ZnGeN₂ (R3̄m, #166) | DFT (PBE) (remark: without LO-TO splitting) | highest phonon wavenumber at q = 0 (without LO–TO splitting): 604 cm⁻¹; vs lab value: ZnGeN2 (Pna21): highest zone-centre phonon 785.9 cm⁻¹ (single crystal, polarized micro-Raman)